Values from experiment

| formula | volume of the conventional unit cell [Å³], measured |
|---|---|
| Na3FePCO7 (P21/m, 26 atoms per cell, diffraction) | 305.6 |
| CaH2O2 (P-3m1, 5 atoms per cell, diffraction) | 55.18 |
| PI3 (P63, Z = 2) | 326.7 |
| CsCuCl3 (α, hexagonal perovskite, P63/mmc, Z = 2, 466 K) | 279.6 |
| LuTl3 (Pm-3m, Z = 1, diffraction) | 100.7 |
| CaTaO2N (alloy, Pnma, 20 atoms per cell, diffraction) | 246.1 |
| Na2HfH6O6 (R-3, hexagonal axes, 45 atoms per cell, diffraction) | 443 |
| YV6Sn6 (MgFe6Ge6-type hexagonal, P6/mmm, 13 atoms per cell, single crystal, 300 K, single-crystal X-ray diffraction) | 241.9 |